The first ionization potential of the aluminum atom is 5.99 eV. The element dysprosium has a first ionization potential of 5.94 eV.